Q: What does r²SCANh give for cubic Tl2O3?
A: The theoretical VBM–CBM gap is 0.17 eV.
In experiments on Tl2O3 (Ia-3), the band gap is 1.4 eV (degenerate n-type).

Task: estimate the DFT (LDA) result for Al2S3 (aluminum sulfide) (space group C2/m, monoclinic) (biaxially strained by -3% in the (001) plane).
Answer: theoretical VBM–CBM gap 2.08 eV
When unstrained Al2S3 (α, P61) is measured, the band gap is 4.1 eV (300 K).

Q: What does DFT-HSE06 give for the Fe-Co-Pt compound FeCo3Pt (space group P2_1/m, monoclinic)?
A: The theoretical VBM–CBM gap is 0.00 eV.

Task: estimate the HISS+SOC result for Pt2ZnGe2 (platinum zinc germanide) (space group P-3m1, trigonal).
Answer: theoretical VBM–CBM gap 0.00 eV

Task: estimate the DFT-HSE06 result for La2Si4CN6 (space group Pnma, orthorhombic).
Answer: theoretical VBM–CBM gap 3.37 eV

Task: estimate the DFT-HSE06 result for Ba3CuPu2O9 (barium copper plutonium oxide) (space group C2/m, monoclinic).
Answer: theoretical VBM–CBM gap 2.70 eV

Task: estimate the DFT-PBEsol result for a (11-20) slab of CaNbB4 (calcium niobium boride) (ca. 8 Å thick, outermost calcium exchanged for barium).
Answer: theoretical VBM–CBM gap 0.00 eV

Task: estimate the HSE06+D3(BJ) result for C8H20AsLiO4 (space group C2/c).
Answer: theoretical VBM–CBM gap 1.31 eV

Q: What does DFT-HSE06 give for ZrNbSe3Te (space group Pm, monoclinic) (biaxially strained by +3% in the (001) plane)?
A: The theoretical VBM–CBM gap is 0.00 eV.

Q: What does DFT-r2SCAN give for RhAl8 (space group I4/mmm)?
A: The theoretical VBM–CBM gap is 0.00 eV.

Task: estimate the DFT-HSE06 result for ordered Al0.25In0.75Te (space group Pm-3m, cubic).
Answer: theoretical VBM–CBM gap 0.00 eV

Q: What does G0W0 with spin-orbit coupling give for Cd5TeSe4 (space group P3m1)?
A: The theoretical VBM–CBM gap is 0.78 eV.
As measured, CdSe0.8Te0.2 (alloy, P63mc) has a band gap of 1.56 eV (film, optical absorption).